DFT results

When monoclinic LiBO2 is calculated with DFT-r2SCAN, the unit-cell parameter a is 5.819 Å, the b-axis lattice constant is 4.354 Å, the unit-cell edge length c is 6.412 Å and the angle between the a and c axes is 114.88 °. In the lab, it shows a = 5.853, b = 4.346 Å (monoclinic, infinite BO2 chains, single crystal, P2_1/c setting, single-crystal XRD, on the paper's own axes).
When Ni substituting for Cr in InCrO2 (R-3m) (1 in 7) is calculated with DFT-r2SCAN, the unit-cell parameter a is 2.998 Å, the unit-cell edge length c is 19.42 Å, the avg. dopant–NN distance (6 neighbors) is 2.058 Å and the per-atom volume change ΔV/V_0 is -0.488 %.
We ran DFT-r2SCAN on Zr2TaMoC4 (zirconium tantalum molybdenum carbide) (P2/m) and found that its unit-cell parameter a is 5.567 Å, its b-axis lattice constant is 3.209 Å, its unit-cell edge length c is 5.594 Å, its D_calc is 8.941 g cm⁻³, its ⟨d_NN⟩ is 2.251 Å and its avg. distance from Ta to its 6 NNs is 2.232 Å.
We ran DFT-r2SCAN on intermetallic Zr3Nb2Sn3 (P63/mcm) and found that its unit-cell parameter a is 8.373 Å and its unit-cell edge length c is 5.626 Å.
We ran DFT-r2SCAN on vanadium at the Ge position in GeO2 (I4/m) (25% V substitution) and found that its unit-cell parameter a is 9.861 Å, its unit-cell edge length c is 2.856 Å, its avg. dopant–NN distance (6 neighbors) is 1.931 Å and its per-atom volume change ΔV/V_0 is 1.927 %.
We ran rVV10 on Ba3ThSe7 (barium thorium selenide) (Imm2) and found that its unit-cell parameter a is 5.886 Å, its b-axis lattice constant is 12.613 Å and its unit-cell edge length c is 9.636 Å.
When TaS2 (tantalum sulfide) (R-3m) is calculated with rVV10, the unit-cell parameter a is 3.404 Å, the unit-cell edge length c is 36.08 Å, the D_calc is 6.743 g cm⁻³ and the ⟨d_NN⟩ is 2.498 Å. In experiments on it, a = 3.32 Å (γ, C19 type, X-ray diffraction). In experiments on TaS2 (hexagonal), the density is 6.86 g/cm³ (298 K).
We ran DFT-r2SCAN on Cu3Au-type Pt3In and found that its unit-cell parameter a is 4.014 Å, its D_calc is 17.97 g cm⁻³, its ⟨d_NN⟩ is 2.838 Å and its minimum distance between any two atoms is 2.838 Å. Experimentally, it has a = 3.99 Å (Cu3Au type) and a density of 18.33 g/cm³ (yixunite).
When InAlPSb (Pmm2) (-3% biaxial strain in the (001) plane) is calculated with DFT-r2SCAN, the unit-cell parameter a is 4.085 Å, the b-axis lattice constant is 4.157 Å, the unit-cell edge length c is 6.220 Å, the D_calc is 4.630 g cm⁻³, the ⟨d_NN⟩ is 2.501 Å and the shortest bond length from P to its first coordination sphere is 2.411 Å.
We ran DFT-r2SCAN on ZrIn3 (I4/mmm) and found that its unit-cell parameter a is 4.327 Å, its unit-cell edge length c is 19.08 Å, its D_calc is 8.102 g cm⁻³, its ⟨d_NN⟩ is 3.060 Å and its avg. distance from Zr to its 12 NNs is 3.167 Å.
We ran RPBE on Fe3Al2Si3O12 (Ia-3d) and found that its unit-cell parameter a is 11.755 Å. As measured, it has a = 11.526 Å (almandine).
We ran HSE06+D3 on Cs3Sb2Br9 (P-3m1) and found that its unit-cell parameter a is 7.795 Å and its unit-cell edge length c is 9.616 Å. Experimentally, it has a = 7.896, c = 9.699 Å (trigonal layered halide perovskite, synchrotron powder XRD).
When Ba2CoO3 (barium cobalt oxide) (Immm) is calculated with DFT-r2SCAN, the unit-cell parameter a is 3.866 Å, the b-axis lattice constant is 4.019 Å, the unit-cell edge length c is 12.99 Å, the D_calc is 6.280 g cm⁻³, the ⟨d_NN⟩ is 2.171 Å and the avg. distance from Co to its 4 NNs is 1.945 Å.
When intermetallic RuNiCu5Al (Pmm2) is calculated with DFT-r2SCAN, the unit-cell parameter a is 4.164 Å, the b-axis lattice constant is 5.162 Å, the unit-cell edge length c is 4.446 Å, the D_calc is 8.767 g cm⁻³, the ⟨d_NN⟩ is 2.505 Å and the shortest bond length from Al to its first coordination sphere is 2.537 Å.
When CH7N7O4 (Pc) (-0.75% (001) biaxial strain) is calculated with HSE06+D3, the unit-cell parameter a is 3.451 Å, the b-axis lattice constant is 7.223 Å, the unit-cell edge length c is 13.89 Å, the D_calc is 1.741 g cm⁻³, the ⟨d_NN⟩ is 1.114 Å and the shortest bond length from N to its first coordination sphere is 1.007 Å. As measured, CH7N7O4 (Pc) has a = 3.599 Å (single crystal, 293 K, single-crystal X-ray diffraction, on the paper's own axes).
We ran r²SCAN+D3 on delafossite LaCuO2 (R-3m) and found that its unit-cell parameter a is 3.839 Å and its unit-cell edge length c is 16.853 Å. When LaCuO2 (R-3m) is measured, a = 3.83, c = 17.1 Å (diffraction).
When intermetallic BaSr2Zn (I4/mmm) is calculated with DFT-r2SCAN, the unit-cell parameter a is 5.777 Å, the unit-cell edge length c is 21.21 Å, the D_calc is 3.546 g cm⁻³ and the ⟨d_NN⟩ is 3.604 Å.
We ran DFT-r2SCAN on Rb3NbSeTe3 (R3m) (-1.2% (0001) biaxial strain) and found that its unit-cell parameter a is 12.46 Å, its unit-cell edge length c is 7.402 Å, its D_calc is 4.057 g cm⁻³, its ⟨d_NN⟩ is 2.839 Å, its shortest bond length from Se to its first coordination sphere is 2.372 Å and its largest Se–ligand distance in the first coordination shell is 2.372 Å.
We ran DFT-r2SCAN on C15 TaV2 and found that its unit-cell parameter a is 7.101 Å, its D_calc is 10.49 g cm⁻³ and its ⟨d_NN⟩ is 2.655 Å. In experiments on it, a = 7.16 Å (MgCu2 type, neutron diffraction).
We ran DFT-PBEsol on Ag substituting for Pd (12-fold site) in Pd2Ni (C2/m) (1 in 24) and found that its unit-cell parameter a is 10.18 Å, its b-axis lattice constant is 2.717 Å, its unit-cell edge length c is 6.076 Å, its avg. dopant–NN distance (12 neighbors) is 2.719 Å and its per-atom volume change ΔV/V_0 is 0.370 %.
When Cr3Si-type Mo3Si is calculated with DFT-r2SCAN, the unit-cell parameter a is 4.883 Å, the D_calc is 9.014 g cm⁻³, the ⟨d_NN⟩ is 2.513 Å and the avg. distance from Mo to its 14 NNs is 2.837 Å. Measurements on it find a = 4.89 Å (cubic) and a density of 8.7 g/cm³ (A15).
We ran DFT-PBEsol on Sn at the Ge position in GdNiAl4Ge2 (gadolinium nickel aluminum germanide) (R-3m) (1 in every 8 substituted) and found that its unit-cell parameter a is 4.086 Å, its unit-cell edge length c is 30.93 Å, its avg. dopant–NN distance (7 neighbors) is 2.838 Å and its per-atom volume change ΔV/V_0 is 1.651 %.
We ran DFT-r2SCAN on LaYNi2Ge4 (lanthanum yttrium nickel germanide) (Amm2) (+0.75% (001) biaxial strain) and found that its unit-cell parameter a is 4.206 Å, its b-axis lattice constant is 4.249 Å, its unit-cell edge length c is 16.64 Å, its D_calc is 7.102 g cm⁻³, its ⟨d_NN⟩ is 2.545 Å and its shortest bond length from La to its first coordination sphere is 3.189 Å.
We ran DFT-PBEsol on intermetallic MgLa2Y (P4mm) and found that its unit-cell parameter a is 3.665 Å, its unit-cell edge length c is 9.141 Å, its D_calc is 5.289 g cm⁻³ and its ⟨d_NN⟩ is 3.378 Å.